Calculated properties

HSE06 run on K2NaI2Br (Immm) finished: calculated Eg (direct) = 4.982 eV
HSE06 run on monoclinic Ba2SrSn2Sb4 (barium strontium tin antimonide) (C2/m), (010) facet, d_slab = 5.3 Å finished: calculated Eg (direct) = 0.504 eV
LDA run on orthorhombic Au2MgSe4Si (Pmn2_1) finished: calculated Eg (direct) = 1.214 eV
HSE03 run on MgCdSeS (Pmm2), -2.25% biaxial strain in the (001) plane, other dimensions held finished: calculated Eg (direct) = 1.771 eV, strain-induced change in total energy = 11.82 meV per atom, ⟨σ∥⟩ (tension positive) = -4.337 GPa
HSE06 run on HfRuI6 (P-31m) finished: calculated Eg (direct) = 2.402 eV
HSE06 run on tetragonal Pb6CdSe7 (lead cadmium selenide) (I4/mmm) finished: calculated Eg (direct) = 0.955 eV
LAK run on tetragonal AuCs5O2Te (P4/mmm) finished: calculated Eg (direct) = 1.067 eV
B3PW91 run on trigonal Ti3Pt2NiSi3 (titanium platinum nickel silicide) (P3m1), +2% strain along [11-20], no Poisson relaxation finished: calculated Eg (direct) = 2.214 eV
DD-r2SCANH run on Al4SiGe3P4 (Cm), +2% biaxial strain in the (001) plane finished: calculated Eg (direct) = 1.192 eV
PBEsol run on rhombohedral BIn3N4 (R-3m), at 6 gigapascals finished: calculated Eg (direct) = 0.641 eV
HSE06+D3(BJ) run on trigonal CdGa2O6Si (P-3m1) finished: calculated Eg (direct) = 2.092 eV
PBEsol+D3(BJ) run on CH3Cl3Sn (Pnma), +1.2% shear strain between [001] and [010] finished: calculated Eg (direct) = 3.743 eV
HSE06 run on orthorhombic ordered In0.75Al0.25P0.25As0.75 (Pmm2), at 4 gigapascals finished: calculated Eg (direct) = 1.367 eV
HSE06+D3 run on rhombohedral carbonyl sulfide (R3m), biaxial ε∥ = +2%, (10-10) plane finished: calculated Eg (direct) = 6.420 eV
HSE06 run on cubic cesium hexafluoroplatinate(IV) (Fm-3m), with the lattice vectors of Cs2NiF6 finished: calculated Eg (direct) = 4.919 eV
r²SCAN run on Sr3GeO (Pnma), at 4 GPa finished: calculated Eg (direct) = 0.490 eV
M06-SX run on monoclinic CaCu2SSiTe3 (Pc) finished: calculated Eg (direct) = 2.496 eV, median photon energy hν for optical transitions = 5.238 eV
HSEsol run on tetragonal B7N4P3 (I-4m2) finished: calculated Eg (direct) = 1.557 eV
r²SCAN run on Cd3SSeTe (Imm2) finished: calculated Eg (direct) = 0.957 eV
evGW@r2SCAN run on trigonal Ga2InSe2Te (P3m1), biaxial ε∥ = -1%, (0001) plane finished: calculated Eg (direct) = 1.555 eV
OFR2 run on cubic Sc2Ti2O7 (scandium titanium oxide) (Fd-3m) finished: calculated Eg (direct) = 2.440 eV
HSE06 run on monoclinic ordered AgBSe0.5Te1.5 (C2) finished: calculated Eg (direct) = 1.817 eV, directional harmonic mean hole mass ⟨1/mh*⟩⁻¹ = 0.237 mₑ
evGW0@r2SCAN run on orthorhombic ordered In0.4Ga0.4Al0.2Sb (Imm2) finished: calculated Eg (direct) = 0.973 eV
PBE0 run on orthorhombic Ge2N2O (Cmc2_1), +1.5% uniaxial deformation along [100] finished: calculated Eg (direct) = 5.194 eV
HSE06 run on trigonal CF2N2Sr2 (P-3m1), -1% uniaxial deformation along [1-100] finished: calculated Eg (direct) = 4.985 eV, strain-induced change in total energy = 0.374 meV per atom, uniaxial stress (tension positive) = -0.707 GPa
optB88-vdW run on orthorhombic lanthanum tantalate (Pbca) finished: calculated Eg (direct) = 2.644 eV
GLLB-SC run on monoclinic ordered In0.3Ga0.1Al0.6As0.6Sb0.4 (C2) finished: calculated Eg (direct) = 1.405 eV
r2SCAN+SOC run on monoclinic SrZnSb (strontium zinc antimonide) (C2/m) finished: calculated Eg (direct) = 0.808 eV
rev-vdW-DF2 run on triclinic C6H4ClNO2 (P-1) finished: calculated Eg (direct) = 3.421 eV
WC run on cubic lithium chloride (F-43m), (110) facet, d_slab = 15.4 Å finished: calculated Eg (direct) = 5.830 eV; vs experimental value: bulk LiCl (Fm-3m): band gap = 9.4 eV
HSE06 run on Cd4SSe3 (Pmn21), at 6 GPa finished: calculated Eg (direct) = 1.916 eV
HSE06 run on Ba3SrNb2O9 (P-3m1), -3% biaxial strain in the (10-10) plane finished: calculated Eg (direct) = 4.513 eV, strain-induced change in total energy = 15.73 meV per atom, ⟨σ∥⟩ (tension positive) = -5.467 GPa